Simulation summary

1. Cs4ScPu3S8 [R-3m]: HSE06 calculated VBM–CBM gap 2.0 eV
2. RbPuI4 [C2/m]: HSE06 calculated VBM–CBM gap 2.4 eV
3. Bi2Ge3Se6 [R-3m]: rev-vdW-DF2 calculated VBM–CBM gap 0.3 eV
4. NaAg2ScCl6 [R-3], uniaxial strain ∥ [1-100]: +2%: DD-r2SCANH calculated VBM–CBM gap 6.0 eV
5. Cs2Ag2Cl5 [P4/mmm]: r2SCAN+rVV10 calculated VBM–CBM gap 0.0 eV
6. Cs5La2Th10Ga30 [P6/mmm]: r2SCAN+rVV10 calculated VBM–CBM gap 0.0 eV
7. BeGeN2 [Pna21]: HSE06 calculated VBM–CBM gap 5.0 eV [measured: BeGeN2 (Pmc21): band gap 4.9 eV (powder, diffuse reflectance)]
8. K2LaBiO4 [P2/m]: r2SCAN calculated VBM–CBM gap 2.3 eV
9. Cr2SbTe6 [P-31m]: HSE06 calculated VBM–CBM gap 0.0 eV
10. ScAgV2O7 [C2]: HSE06 calculated VBM–CBM gap 3.5 eV
11. Zn2AuInS4 [I-42m]: HSE06 calculated VBM–CBM gap 1.6 eV
12. CeNiSn2 [Cmcm]: r2SCAN calculated VBM–CBM gap 0.0 eV
13. cubic perovskite lead hafnate: MS2 calculated VBM–CBM gap 2.4 eV [measured: PbHfO3 (perovskite, Pbam): band gap 3.4 eV (optical measurement)]
14. YPt2Ga2 [P4/nmm]: r2SCAN calculated VBM–CBM gap 0.0 eV
15. MgZn2Ga2 [I4/mmm]: r2SCAN calculated VBM–CBM gap 0.0 eV
16. CdFeCl4 [I-4]: r2SCAN+U+rVV10 calculated VBM–CBM gap 2.8 eV